Calculated properties

- PtNa<sub>2</sub>Se<sub>2</sub> (space group Cmc2<sub>1</sub>): PET-MAD-S 1.6 (machine-learned potential) (remark: without LO-TO splitting) highest optical phonon frequency at Γ 224 1/cm
- AgAlSeS (space group Cc): DFT (r2SCAN) (remark: without LO-TO splitting) highest optical phonon frequency at Γ 433 1/cm
- ScAuO<sub>2</sub> (space group R-3m): r2SCAN+D3(BJ) (remark: without LO-TO splitting) highest optical phonon frequency at Γ 676 1/cm
- L21 GaMnCo<sub>2</sub>, +1.6% uniaxial deformation along [110]: HSE12 (remark: doubtful; without LO-TO splitting) highest optical phonon frequency at Γ 251 1/cm; vs experiment: GaMnCo2 (Fm-3m): highest zone-centre phonon 260 cm⁻¹ (film, room-temperature infrared reflectance and transmittance)
- Tl3In2Cl2Br3 (space group Cm), +2.4% biaxial strain in the (001) plane, other dimensions held: CHGNet 0.3.0 (machine-learned potential) (remark: without LO-TO splitting) highest optical phonon frequency at Γ 108 1/cm
- Pb<sub>4</sub>GeSe<sub>3</sub>Te<sub>2</sub> (space group R3m): GFN1-xTB (tight binding) (remark: without LO-TO splitting) highest optical phonon frequency at Γ 187 1/cm
- Mg2STe (space group R3m): hybrid DFT (HSE06) (remark: without LO-TO splitting) highest optical phonon frequency at Γ 374 1/cm
- Bi (space group C2/m): r2SCAN+rVV10 (remark: has imaginary modes; without LO-TO splitting) highest optical phonon frequency at Γ 78 1/cm; vs experiment: Bi (phase not stated): highest zone-centre phonon 97 cm⁻¹ (single crystal, A1g mode, Raman spectroscopy)
- SnCrAlO<sub>6</sub> (space group P4<sub>2</sub>nm): r2SCAN+U (remark: without LO-TO splitting) highest optical phonon frequency at Γ 789 1/cm
- SrMnO3 (space group C2221): r2SCAN+U (remark: has imaginary modes; without LO-TO splitting) highest optical phonon frequency at Γ 816 1/cm; vs experiment: SrMnO3 (Pm-3m): highest zone-centre phonon 508 cm⁻¹ (polycrystal, 95.8% dense, 80 K, Raman)
- AlNi<sub>2</sub>Mn (space group Fm-3m): DFT (PBEsol) (remark: without LO-TO splitting) highest optical phonon frequency at Γ 325 1/cm
- Fe2CoSn3 (space group Cmmm): DFT (r2SCAN) (remark: without LO-TO splitting) highest optical phonon frequency at Γ 266 1/cm